CsCl-type ZrOs
functional: PET-OMAD-S (machine-learned potential)
speed of sound (longitudinal, polycrystalline): 4.922 km/s
transverse elastic wave velocity in the polycrystal: 2.619 km/s
elastic Debye temperature θ<sub>D</sub>: 338.0 K

Ca<sub>3</sub>Sm<sub>2</sub>Tc<sub>3</sub>O<sub>12</sub> (calcium samarium technetium oxide) [#2]
functional: HSE
ρ: 6.09 g/cm3
energy relative to the most stable decomposition products: 53 meV/atom

LiCl<sub>3</sub> (lithium chloride) [#62]
functional: a learned potential, harmonic, on a structure that the potential relaxed and DFT didn't
wavenumber of the lowest-lying q = 0 optical phonon computed with an ML potential (negative for an unstable mode): -20 cm-1
highest zone-centre mode wavenumber from an ML force field neglecting LO/TO splitting: 544 cm-1
MLIP-predicted frequency of the softest cell-doubling mode (negative for an unstable mode): -18 cm-1
frequency of the most unstable phonon mode with a machine-learned interatomic potential (negative, or 0 if all modes are stable): -20 cm-1
phonon ω<sub>max</sub> (MLIP): 546 cm-1

SnClF [Pnma]
functional: HSE
calculated direct gap E<sub>g</sub>^dir: 4.28 eV

GaAl3P2As2 [P-4m2]
functional: PET-OMat-S (machine-learned potential)
average lattice thermal conductivity at 300 K: 41.01 W m-1 K-1
κ<sub>ph</sub>(300 K) perpendicular to the c axis: 44.70 W m-1 K-1
κ<sub>L</sub> along the c axis at 300 K: 33.63 W m-1 K-1
average κ<sub>L</sub> at 300 K (isotopically pure): 41.64 W m-1 K-1

Zn<sub>2</sub>(SO<sub>4</sub>)S [#122]
functional: r²SCAN
volume per atom: 15 Å^3/atom

monoclinic potassium hexaiodotellurate [#14]
functional: GGA-PBE
magnetic moment per atom: 0.0 Bohr magnetons per atom

intermetallic Sc<sub>2</sub>MnAu<sub>3</sub> [#12]
functional: r²SCAN
magnetic moment per atom: 0.0 Bohr magnetons per atom

Cs<sub>3</sub>CoCl<sub>5</sub> (cesium cobalt chloride) [#140]
functional: GGA-PBE
ρ: 3.22 g/cm3
energy relative to the most stable decomposition products: 0 meV/atom
E<sub>coh</sub>: 3.21 eV per atom

EuTiO3(OH) [C2/m]
functional: r²SCAN
ρ: 5.18 g/cm3
energy relative to the most stable decomposition products: 36 meV/atom
E<sub>coh</sub>: 5.75 eV per atom

zincblende zinc selenide
functional: PET-OMAD-S (machine-learned potential)
elastic Debye temperature θ<sub>D</sub>: 269.0 K
measured: Debye temperature = 270 K (calorimetric, T to 0 limit, from fit to heat capacity data)

HgPtCl6 [R-3]
functional: r2SCAN+rVV10
magnetic moment per atom: 0.0 Bohr magnetons per atom

Ca2EuTaO6 [R-3]
functional: r²SCAN
ρ: 6.14 g/cm3
energy relative to the most stable decomposition products: 52 meV/atom
E<sub>coh</sub>: 6.38 eV per atom

In<sub>2</sub>AlPAs<sub>2</sub> [#119]
functional: GGA-PBE
CBM effective mass: 0.04 m_0

Li<sub>2</sub>MnCl<sub>4</sub> (lithium manganese chloride) [#12]
functional: r2SCAN+rVV10
energy gain of the FM state over the most stable alternative spin configuration: -5 meV per magnetic atom

LaYSi<sub>2</sub>O<sub>7</sub> [#5]
functional: PET-MAD
thermal pressure coefficient at 300 K from a machine-learning potential: 0.92 MPa/K

Tl<sub>2</sub>CdSnTe<sub>4</sub> (thallium cadmium tin telluride) [#121]
functional: r2SCAN, of the electrons alone, at long wavelengths
birefringence: 0.161
refractive index n: 3.430

h-HfRuP
functional: r²SCAN
ρ: 11.55 g/cm3
energy relative to the most stable decomposition products: 14 meV/atom
E<sub>coh</sub>: 6.49 eV per atom
total density of states (TDOS) at E<sub>F</sub>: 0.70 per eV per atom

TiVGaC [P-6m2]
functional: r²SCAN
magnetic moment per atom: 0.0 Bohr magnetons per atom

Mo3Ge [Pm-3n], on the lattice of V3Ge
functional: TPSS
calculated band gap: 0.0 eV
measured: unstrained Mo3Ge (Pm-3n): band gap = 0 eV (a metal, no gap)

tetragonal TlInTe2 [I4/mcm]
functional: PET-MAD-S 1.6 (machine-learned potential)
volume per atom: 34 Å^3/atom
measured: volume = 32.38 Å³/atom (diffraction)

AgMoO<sub>2</sub>(AsO<sub>4</sub>) [#14]
functional: r²SCAN
volume per atom: 13 Å^3/atom

CdCrF<sub>6</sub> (cadmium chromium fluoride) [#148]
functional: DFT (HSE06)
HSE06 starting-point band gap for G0W0: 3.16 eV

Cs<sub>2</sub>BiF<sub>5</sub> (cesium bismuth fluoride) [#123]
functional: r2SCAN+rVV10
volume per atom: 25 Å^3/atom

Li13Ga5 [Amm2]
functional: GGA-PBE
ρ: 2.54 g/cm3
energy relative to the most stable decomposition products: 11 meV/atom
E<sub>coh</sub>: 2.14 eV per atom
total density of states (TDOS) at E<sub>F</sub>: 0.33 per eV per atom

intermetallic Li<sub>4</sub>CeSn<sub>2</sub> [#166], temperature: 300
functional: scattering in proportion to the density of states in LDA with spin-orbit coupling
Seebeck coefficient α (no doping, 300 K, 1/τ ∝ DOS): 254 uV/K

Ba<sub>2</sub>EuI<sub>4</sub>Cl<sub>2</sub> [#15]
functional: GGA-PBE
E<sub>f</sub>: -2.0 eV per atom

intermetallic Y<sub>2</sub>Os [#139]
functional: r²SCAN
ρ: 7.98 g/cm3
energy relative to the most stable decomposition products: 21 meV/atom
E<sub>coh</sub>: 5.69 eV per atom
total density of states (TDOS) at E<sub>F</sub>: 0.36 per eV per atom

Cs2NbOCl4F [I4mm]
functional: r2SCANh
calculated band gap: 3.6 eV

InBr [Cmcm]
functional: GGA-PBEsol
lowest zone-center optical phonon frequency (negative if imaginary): 23.59 cm-1

In<sub>3</sub>GaAlP<sub>5</sub> (indium gallium aluminum phosphide) [#160]
functional: GGA-PBEsol
volume per atom: 23 Å^3/atom

V6GaSb [Pm-3]
functional: r²SCAN
calculated band gap: 0.0 eV